Calculated properties

Task: estimate the DFT (PBEsol) result for InAl2P2N [P3m1, #156].
Answer: lowest optical phonon at the zone centre (negative if imaginary) 71.02 cm⁻¹, mean linear thermal expansion coefficient at 300 K 3.704 10⁻⁶/K, thermal expansion coefficient across the c axis at 300 K 4.379 10⁻⁶/K, thermal expansion coefficient along the c axis at 300 K 2.353 10⁻⁶/K, mean Grüneisen parameter at 300 K 0.589 and heat capacity at constant pressure at 300 K 121.68 J/(mol K)

Q: What does r2SCAN, harmonic give for CaBeF4 [I41/a, #88]?
A: The ratio of the lowest phonon gap's upper edge to its lower (1 if there is no gap) by r2SCAN is 1.03, the zero-point energy by r2SCAN is 67.3 meV per atom and the vibrational entropy at 298 K by r2SCAN is 114.0 J/(mol K).

Task: estimate the PBEsol with the coupling to phonons result for SrPtAs [P63/mmc].
Answer: Sommerfeld coefficient γ 8.91 mJ/(mol K²)
In the lab, SrPtAs (P63/mmc) shows a Sommerfeld coefficient of 7.32 mJ/(mol K²).

Q: What does PET-MAD, quasi-harmonic to first order, at constant pressure (on a structure that the potential relaxed and DFT didn't) give for Li2Ti3Ag5 [P4/nmm, #129]?
A: The heat capacity at constant pressure at 300 K by a learned potential is 237 J/(mol K).

Task: estimate the r2SCAN+rVV10, harmonic result for ordered Ga0.5Al0.5Cl3 [P312, #149].
Answer: ratio of the lowest phonon gap's upper edge to its lower (1 if there is no gap) by r2SCAN 1.13, zero-point energy by r2SCAN 39.3 meV per atom and vibrational entropy at 298 K by r2SCAN 116.4 J/(mol K)

Q: What does PBEsol, harmonic give for BaAc2PtO5 [P4/mbm, #127] (element: Ba)?
A: The ratio of the lowest phonon gap's upper edge to its lower (1 if there is no gap) by PBEsol is 1.35, the zero-point energy by PBEsol is 45.2 meV per atom, the vibrational entropy at 298 K by PBEsol is 274.5 J/(mol K), the mean frequency of Ba's vibrations by PBEsol is 66 cm⁻¹, the mean force constant of Ba by PBEsol is 48 N/m and the root-mean-square displacement of Ba along one axis at 0 K by PBEsol is 0.0468 Å.

Task: estimate the DFT (PBEsol) result for A7 Sb (at 0.5 GPa).
Answer: lowest optical phonon at the zone centre (negative if imaginary) 84.76 cm⁻¹, mean linear thermal expansion coefficient at 300 K 9.534 10⁻⁶/K, mean Grüneisen parameter at 300 K 0.941, heat capacity at constant pressure at 300 K 24.76 J/(mol K) and entropy at 298.15 K 45.85 J/(mol K)
In the lab, Sb (R-3m) at ambient pressure shows a linear thermal expansion coefficient of 11 10⁻⁶/K (298 K, approximate), a Grüneisen parameter of 0.92 (expansion) and a heat capacity of 25.2 J/(mol K) (273 K). In the lab, Sb (metal, R-3m) at ambient pressure shows a standard entropy of 45.69 J/(mol K) (298 K).

Q: What does r2SCAN+rVV10, harmonic, at constant volume give for Fr2CdSnPo4 [C2, #5]?
A: The harmonic heat capacity at 298 K by r2SCAN is 196.8 J/(mol K).

Q: What does PET-OMAD-S (machine-learned potential) give for KAuF4 [I4/mcm, #140]?
A: The lowest optical phonon at the zone centre (negative if imaginary) is 51.03 cm⁻¹, the mean linear thermal expansion coefficient at 300 K is 29.20 10⁻⁶/K, the mean Grüneisen parameter at 300 K is 0.926, the heat capacity at constant pressure at 300 K is 132.90 J/(mol K) and the entropy at 298.15 K is 195.84 J/(mol K).

Q: What does PBEsol, harmonic give for CsHf2N3 [P-3m1]?
A: The ratio of the lowest phonon gap's upper edge to its lower (1 if there is no gap) by PBEsol is 1, the zero-point energy by PBEsol is 56.8 meV per atom, the vibrational entropy at 298 K by PBEsol is 148.2 J/(mol K) and the harmonic heat capacity at 298 K by PBEsol is 120.6 J/(mol K).

Task: estimate the PET-OMAD-S (machine-learned potential) result for LaIr2 [Fd-3m].
Answer: lowest optical phonon at the zone centre (negative if imaginary) 52.73 cm⁻¹, mean linear thermal expansion coefficient at 300 K 9.010 10⁻⁶/K, mean Grüneisen parameter at 300 K 2.174, heat capacity at constant pressure at 300 K 74.55 J/(mol K) and entropy at 298.15 K 135.84 J/(mol K)

Task: estimate the DFT (PBEsol) result for PdS [P42/mmc].
Answer: lowest optical phonon at the zone centre (negative if imaginary) 110.7 cm⁻¹, mean linear thermal expansion coefficient at 300 K 3.601 10⁻⁶/K, thermal expansion coefficient across the c axis at 300 K 2.161 10⁻⁶/K, thermal expansion coefficient along the c axis at 300 K 6.482 10⁻⁶/K, mean Grüneisen parameter at 300 K 0.581 and heat capacity at constant pressure at 300 K 43.84 J/(mol K)
As measured, PdS (P42/m) has a heat capacity of 43.64 J/(mol K) (298.15 K, adiabatic).

Task: estimate the DFT (PBEsol) result for AgInSe2 [R-3m, #166].
Answer: lowest optical phonon at the zone centre (negative if imaginary) 50.01 cm⁻¹, mean linear thermal expansion coefficient at 300 K 18.86 10⁻⁶/K, mean Grüneisen parameter at 300 K 2.235, heat capacity at constant pressure at 300 K 102.12 J/(mol K) and entropy at 298.15 K 177.52 J/(mol K)
Experiment gives AgInSe2 (chalcopyrite, I-42d) a linear thermal expansion coefficient of -0.5 10⁻⁶/K (301 K, average over axes, X-ray powder diffraction).

Task: estimate the PET-MAD corrected by r2SCAN, by thermodynamic integration result for Ti2Cu2Be15 [R-3m].
Answer: melting point 1639 K, heat of fusion by a potential corrected by DFT 429 kJ/mol and change of volume on melting by a potential corrected by DFT 5.7 %

Q: What does r2SCAN+rVV10, harmonic give for pyrite-type RhTe2 (element: Te)?
A: The ratio of the lowest phonon gap's upper edge to its lower (1 if there is no gap) by r2SCAN is 1, the zero-point energy by r2SCAN is 24.8 meV per atom, the vibrational entropy at 298 K by r2SCAN is 114.3 J/(mol K), the mean frequency of Te's vibrations by r2SCAN is 125 cm⁻¹, the mean force constant of Te by r2SCAN is 130 N/m and the root-mean-square displacement of Te along one axis at 0 K by r2SCAN is 0.035 Å.

Q: What does PET-OMAD-S (machine-learned potential) give for half-Heusler LiAlSi?
A: The lowest optical phonon at the zone centre (negative if imaginary) is 343.6 cm⁻¹, the mean linear thermal expansion coefficient at 300 K is 11.10 10⁻⁶/K, the mean Grüneisen parameter at 300 K is 1.059, the heat capacity at constant pressure at 300 K is 63.99 J/(mol K) and the entropy at 298.15 K is 61.80 J/(mol K).

Task: estimate the PBEsol, harmonic result for CaB2S4 [I-4, #82].
Answer: ratio of the lowest phonon gap's upper edge to its lower (1 if there is no gap) by PBEsol 1.03, zero-point energy by PBEsol 65.5 meV per atom, vibrational entropy at 298 K by PBEsol 138.6 J/(mol K) and harmonic heat capacity at 298 K by PBEsol 134.4 J/(mol K)

Task: estimate the PET-OMAD-S (machine-learned potential) result for rock-salt RbBr [Fm-3m, #225].
Answer: mean linear thermal expansion coefficient at 300 K 43.17 10⁻⁶/K, mean Grüneisen parameter at 300 K 1.657, heat capacity at constant pressure at 300 K 52.60 J/(mol K) and entropy at 298.15 K 108.76 J/(mol K)
Measurements on it find a linear thermal expansion coefficient of 36.98 10⁻⁶/K (rock-salt, single crystal, 270 K, interferometry), a Grüneisen parameter of 1.42 (NaCl structure, from thermal data), a heat capacity of 52.84 J/(mol K) (298 K) and a standard entropy of 108.3 J/(mol K) (298.2 K, heat capacity integration).

Q: What does DFT (PBEsol) give for LiI [P63mc]?
A: The lowest optical phonon at the zone centre (negative if imaginary) is 27.54 cm⁻¹, the mean linear thermal expansion coefficient at 300 K is 18.99 10⁻⁶/K, the thermal expansion coefficient across the c axis at 300 K is 21.92 10⁻⁶/K, the thermal expansion coefficient along the c axis at 300 K is 13.12 10⁻⁶/K, the mean Grüneisen parameter at 300 K is 0.761 and the heat capacity at constant pressure at 300 K is 46.82 J/(mol K).
Experiment gives LiI (Fm-3m) a linear thermal expansion coefficient of 58 10⁻⁶/K (273 K), a Grüneisen parameter of 2.22 (298.15 K, thermodynamic) and a heat capacity of 51.04 J/(mol K) (298 K). Experiment gives LiI (NaCl structure, Fm-3m) a linear thermal expansion coefficient of 59 10⁻⁶/K (298 K, dilatometer). Experiment gives LiI (rocksalt, Fm-3m) a linear thermal expansion coefficient of 56 10⁻⁶/K.

Task: estimate the a learned potential, harmonic, on a structure that the potential relaxed and DFT didn't result for LiCoF4 [Cmmm, #65].
Answer: ratio of the lowest phonon gap's upper edge to its lower (1 if there is no gap) by a learned potential 1.01, zero-point energy by a learned potential 57.6 meV per atom and vibrational entropy at 298 K by a learned potential 123.6 J/(mol K)

Task: estimate the DFT (PBEsol) result for rock-salt KBr [Fm-3m, #225].
Answer: mean linear thermal expansion coefficient at 300 K 39.66 10⁻⁶/K, mean Grüneisen parameter at 300 K 1.596, heat capacity at constant pressure at 300 K 51.84 J/(mol K) and entropy at 298.15 K 96.28 J/(mol K)
Experimentally, it has a linear thermal expansion coefficient of 43 10⁻⁶/K (293 to 333 K), a Grüneisen parameter of 1.43 (adiabatic decompression), a heat capacity of 52.3 J/(mol K) (298 K) and a standard entropy of 95.9 J/(mol K) (cubic, 298 K).

Task: estimate the DFT (PBEsol) result for α-CsCl [Pm-3m, #221].
Answer: mean linear thermal expansion coefficient at 300 K 49.39 10⁻⁶/K, mean Grüneisen parameter at 300 K 2.289, heat capacity at constant pressure at 300 K 54.16 J/(mol K) and entropy at 298.15 K 101.98 J/(mol K)
Measurements on it find a linear thermal expansion coefficient of 47 10⁻⁶/K (CsCl structure, 300 K, X-ray diffraction), a Grüneisen parameter of 2.04, a heat capacity of 52.48 J/(mol K) (300 K) and a standard entropy of 100.1 J/(mol K) (298 K).

Q: What does r2SCAN+rVV10, harmonic give for Ba4Ti3SnO12 [Cm, #8]?
A: The ratio of the lowest phonon gap's upper edge to its lower (1 if there is no gap) by r2SCAN is 1.21, the zero-point energy by r2SCAN is 58.1 meV per atom and the vibrational entropy at 298 K by r2SCAN is 432 J/(mol K).

Task: estimate the a learned potential, harmonic, at constant volume, on a structure that the potential relaxed and DFT didn't result for YHgBi [P4/nmm, #129].
Answer: harmonic heat capacity at 298 K by a learned potential 73.5 J/(mol K)